With DFT-PBEsol, we obtain for 8H-ZnS (P63mc) (+0.8% biaxial strain in the (11-20) plane) an energy relative to the unstrained cell of 1.065 meV/atom and a mean in-plane stress, positive in tension of 1.111 GPa. Calculations on YPtZnGe₂ (I4̄m2, no. 119) with DFT-r2SCAN yield a states at Fermi level with spin-orbit coupling of 0.20 per eV per atom. With DFT-r2SCAN, we obtain for Sr₂Al₆O₁₁ (Pnnm, no. 58) (at 600 K) a cubic forces at classical thermal displacements percent of harmonic of 19, a four phonon percent of heat carrying phonons scattering of 18 and a tunnelling percent of conductivity of 58. Calculations on Au₂ZnGeS₄ (Pmn2₁, no. 31) with PET-OMAD-S (machine-learned potential) yield a lowest optical phonon at the zone centre (negative if imaginary) of 20.26 cm⁻¹. With r2SCAN+U, we obtain for Cu₃Co₃Te₂O₁₆ (P1, no. 1) a nearest neighbours (Co–O) of 1.80 Å, a nearest neighbours (Cu–O) of 1.84 Å and a nearest neighbours (Te–O) of 1.87 Å. With r2SCAN+rVV10, we obtain for La4GeTeSe2 (P2/m) an electrons per atom (filled shells, La 5d) of 2.1, an electrons per atom (filled shells, La 4f) of 0.2, a band centre from the Fermi level (filled shells, La 4f) of -2.10 eV, an electrons per atom (filled shells, Ge 4s) of 1.4, a band centre from the Fermi level (filled shells, Ge 4s) of -7.71 eV and an electrons per atom (filled shells, Ge 4p) of 3.0. With optB86b-vdW, we obtain for Bi substituting for W (next to 1 S and 5 Se) in TaW3S3Se5 (P1) (1 in 6) (remark: doubtful: it includes the strain energy of another functional's geometry) a substitution energy of 4.84 eV. Calculations on ZnTiTeO₆ (P3̄1c, no. 163) (at 300 K) with DFT-r2SCAN yield a median free path (heat carriers) of 9.7 nm, a median speed (heat carriers) of 3.1 km/s and a median lifetime (heat carriers) of 3.8 ps. With DFT-r2SCAN, we obtain for Rh2Pt9Ag (P4/mmm) a net moment of 0.00 μB per atom. With DFT-r2SCAN, we obtain for Lu₃Co (Pnma, no. 62) a states at the Fermi level per eV per atom of its element (Lu 5d) of 0.90, a states at the Fermi level per eV per atom of its element (Lu 4f) of 0.004 and a states at the Fermi level per eV per atom of its element (Co 3d) of 0.54. With DFT-r2SCAN, we obtain for Pm₂Be₂GeO₇ (P4̄2₁m, no. 113) a volume of 11.5 Å³ per atom. With SevenNet-0 (machine-learned potential), we obtain for the Fe_Cu defect in GdAuCu₄ (F4̄3m, no. 216) (1 in 16) a substitution energy of 0.80 eV. With r2SCAN+rVV10, we obtain for BiSc₂Se₅ (C2/m, no. 12) a volume of 26.0 Å³ per atom. With HISS, we obtain for a (110) thin film of HfCu₂In (about 9 Å thick, with Co for the outermost Cu) (remark: doubtful: the result may owe much to the strain of another method's geometry) a density of states within about 0.2 eV of the Fermi level of 0.337 states/eV per atom, a spin polarisation near the Fermi level of 30.35 % and a largest spin moment on one atom of 1.821 μB. Calculations on CrSbO₂F₆ (P1̄, no. 2) with r2SCAN+U+rVV10 yield an exfoliation energy of 15.3 meV/Å², an exfoliation energy of 38 meV/atom and a layer ionisation energy of 8.91 eV. With DFT-r2SCAN, we obtain for EuAu5In (I-4m2) a magnetisation of 0.57 T and a spin polarisation at Fermi level of 31 %. Calculations on GaS (R-3m) with TASK yield a computed smallest direct gap of 2.963 eV. In experiments on GaS (3-layer polytype, R-3m), the band gap is 2.55 eV (film, room-temperature photoluminescence). Calculations on a dilute Ta solute in L10 NiPt (P4/mmm) with DFT-r2SCAN (remark: it replaces Ni) yield a heat of solution at saturation of 0.17 eV, a change of volume of 7.2 Å³ per solute atom and a solute moment of -0.1 μB. Calculations on ordered Mg₀.₂Zn₀.₈O (C2/m, no. 12) with DFT-HSE06 yield an energy of formation of -1.69 eV per atom. Calculations on the N_Ge defect in phenacite-type Ge₃N₄ (in equilibrium with the phases into which the crystal would decompose) with r2SCAN with HSE06 band edges yield a formation energy with Fermi level at valence band top (charge +1) of 6.81 eV, a formation energy with Fermi level at valence band top (charge 0) of 7.80 eV, a formation energy with Fermi level at valence band top (charge -1) of 9.70 eV, a formation energy with Fermi level at valence band top (charge -2) of 12.38 eV and a formation energy with Fermi level at valence band top (charge -3) of 16.14 eV. With rVV10, we obtain for InTe (Fm-3m) a lattice constant a of 6.350 Å. When it is measured, a = 6.177 Å (298 K). Calculations on conduction electrons in RbNaTiO₃ (C2/c, no. 15) with HSE06 + spin-orbit coupling yield a Seebeck coefficient at 900 K (doping 1e+18 per cm³) of -743 μV/K, a Seebeck coefficient at 900 K (doping 1e+19 per cm³) of -544 μV/K, a Seebeck coefficient at 900 K (doping 1e+20 per cm³) of -347 μV/K and a Seebeck coefficient at 900 K (doping 1e+21 per cm³) of -158 μV/K. With PBEsol + spin-orbit coupling, we obtain for Ti₃TaC₄ (Pm3̄m, no. 221) a superconducting gap of 0.054 meV, a London penetration depth of 46 nm, a coherence length of 1800 nm, a Sommerfeld coefficient with phonon enhancement of 6.2 mJ/(K² mol of formula units), a states of both spins at Fermi level of 0.24 per eV per atom and a plasma energy of 5.0 eV. With DFT-r2SCAN, we obtain for CaIr₂Ga₂ (I4/mmm, no. 139) a states at the Fermi level per eV per atom of its element (Ca 3d) of 0.10, a states at the Fermi level per eV per atom of its element (Ir 5d) of 0.38, a states at the Fermi level per eV per atom of its element (Ga 4s) of 0.031 and a states at the Fermi level per eV per atom of its element (Ga 4p) of 0.24. With DFT-r2SCAN, we obtain for novgorodovaite (Ca₂(C₂O₄)Cl₂·2H₂O) a highest phonon frequency of 3517 cm-1, a highest longitudinal phonon frequency at gamma of 3517 cm-1, a mean phonon frequency of 763 cm-1, a Debye temperature of the mean phonon frequency of 1463 K, a widest phonon gap of 1748 cm-1 and a zero point energy of 141.9 meV/atom. Calculations on AgIrTeO₆ (P3̄1c, no. 163) (at 300 K) with DFT-r2SCAN yield a lattice thermal conductivity within one 100 nm grain (a) of 5.6 W/(m K), a lattice thermal conductivity within one 100 nm grain (b) of 5.6 W/(m K) and a lattice thermal conductivity within one 100 nm grain (c) of 1.2 W/(m K). Calculations on Ca5Sb3F (I4/mcm) with r2SCAN + spin-orbit coupling (remark: The undoped crystal's own electrons and holes change the coefficient by 10 μV/K or more up to 10¹⁹ per cm³ at 900 K, and the second set's often at heavier doping and lower temperature too. Those values hang on the gap, and on giving electrons and holes the same relaxation time. r2SCAN usually makes a gap too narrow. HSE06 gives these bands a gap of 0.81 eV) yield a undoped conductivity over relaxation time (a, 600 K) of 0.015 ×10¹⁸ per Ω m s, a undoped conductivity over relaxation time (a, 900 K) of 0.21 ×10¹⁸ per Ω m s, a undoped conductivity over relaxation time (c, 600 K) of 0.0049 ×10¹⁸ per Ω m s and a undoped conductivity over relaxation time (c, 900 K) of 0.065 ×10¹⁸ per Ω m s. Calculations on the (001) face of Sr₂SnO₄ (P4₂/ncm, no. 138) (terminated by 2 O over 2 Sr, from the bulk band edges) with DFT-r2SCAN yield a surface ionization energy of 4.61 eV. With DFT-r2SCAN, we obtain for Ba₂CaReO₆ (Fm3̄m, no. 225) a colour CIELAB (L*) of 43, a colour CIELAB (a*) of 0.00, a colour CIELAB (b*) of -8 and a colour CIELAB (C*) of 8. With r2SCAN+rVV10, we obtain for Y₃AlSb₄ (Amm2, no. 38) a net moment of 0.00 μB per atom. Calculations on Mn₆B₂C (C2/m, no. 12) with DFT-r2SCAN yield a density of 6.53 g/cm³, an energy above competing phases of 109 meV/atom, a cohesive energy of 4.51 eV/atom and a states at Fermi level of 0.48 per eV per atom. Calculations on ordered LuAl₀.₅Ga₀.₅N₂ (C2/m, no. 12) with LDA (VWN) yield a hole mass (harmonic mean over directions) of 0.419 m_e.